The ionization energy of the germanium atom is 7.90 eV. The measured ionization energy of tantalum is 7.55 eV. The measured ionization energy of helium is 24.59 eV. Tables give the ionization energy of neodymium as 5.53 eV. The measured ionization energy of polonium is 8.42 eV. In the gas phase, Cm has an ionization energy of 5.99 eV as a free atom. The ionization energy of the nickel atom is 7.64 eV. The measured ionization energy of nitrogen is 14.53 eV. Molybdenum has an ionization energy of 7.09 eV. The ionization energy of the titanium atom is 6.83 eV.